Compound, Symmetry, Theory, Result, measured
PdFeSr2O6, "R-3, rhombohedral", r²SCAN+U, energy above the convex hull 37 meV atom⁻¹; N(E_F) 0.45 per eV per atom; γ_band 10.6 mJ/(mol K²); mass density 5.97 g cm⁻³, -
Ti2FeCo2, Immm, PBEsol+DMFT, electronic specific-heat coefficient γ 36.155 mJ/(mol K²), -
CaSi2O5, P-1, r2SCAN, heat capacity at 50 K and constant volume 8.8 J/(mol K); heat capacity at 100 K and constant volume 36.8 J/(mol K); heat capacity at 200 K and constant volume 91.2 J/(mol K); heat capacity at 298 K and constant volume 126.4 J/(mol K); heat capacity at 600 K and constant volume 172.8 J/(mol K); heat capacity at 1000 K and constant volume 188.8 J/(mol K), -
Sn3Zr5B, "P6_3/mcm, hexagonal", r2SCAN, mean atomic volume V_at (T = 300 K) 20.68 Å³ per atom; density ρ at T = 300 K 7.34 g cm⁻³; B_static 116 GPa; B(0 K) 114 GPa; B(300 K) 112 GPa; heat capacity C_p at 300 K 213.3 J/(mol K), -
Ga4Ta5, "P6_3/mcm, hexagonal", r2SCAN, energy above the convex hull 34 meV atom⁻¹; cohesive energy 5.99 eV atom⁻¹; N(E_F) 0.28 per eV per atom; γ_band 5.94 mJ/(mol K²); mass density 13.38 g cm⁻³; ΔH_f (incl. SOC) -0.320 eV atom⁻¹, -
IrSc2Ge3, "Cm, monoclinic", r2SCAN, energy above the convex hull 105 meV atom⁻¹; cohesive energy 5.18 eV atom⁻¹; N(E_F) 0.49 per eV per atom; γ_band 6.96 mJ/(mol K²); mass density 7.82 g cm⁻³; ΔH_f (incl. SOC) -0.707 eV atom⁻¹, -
Ta5Co, C2/m, PBEsol+DMFT, electronic specific-heat coefficient γ 11.298 mJ/(mol K²), -
Cu2Ni5Sb, "I4/mmm, tetragonal", r2SCAN, energy above the convex hull 41 meV atom⁻¹; cohesive energy 4.22 eV atom⁻¹; N(E_F) 0.63 per eV per atom; γ_band 11.92 mJ/(mol K²); mass density 9.62 g cm⁻³; ΔH_f (incl. SOC) -0.022 eV atom⁻¹, -
La6Mg22Al, Fm-3m, r2SCAN, energy above the convex hull 49 meV atom⁻¹; cohesive energy 2.34 eV atom⁻¹; N(E_F) 0.84 per eV per atom; γ_band 57.7 mJ/(mol K²); mass density 3.03 g cm⁻³, -
CaFe2O4-type strontium yttrium oxide (SrY2O4), -, r2SCAN, mean atomic volume V_at (T = 300 K) 14.80 Å³ per atom; density ρ at T = 300 K 5.28 g cm⁻³; B_static 118 GPa; B(0 K) 116 GPa; B(300 K) 115 GPa; heat capacity C_p at 300 K 148.4 J/(mol K), "volume 14.58 Å³/atom (diffraction), density 5.28 g/cm³ (ceramic, 298 K, bulk density of sintered sample, 98.8% dense)"
Zn3AgSc6, "P2_1/m, monoclinic", r2SCAN, energy above the convex hull 64 meV atom⁻¹; cohesive energy 3.39 eV atom⁻¹; N(E_F) 0.81 per eV per atom; γ_band 19.1 mJ/(mol K²); mass density 4.75 g cm⁻³, -
Ir4Mg7Ca3, "C2/m, monoclinic", r2SCAN, energy above the convex hull 69 meV atom⁻¹; cohesive energy 3.67 eV atom⁻¹; N(E_F) 0.28 per eV per atom; γ_band 9.2 mJ/(mol K²); mass density 6.08 g cm⁻³; ΔH_f (incl. SOC) -0.302 eV atom⁻¹, -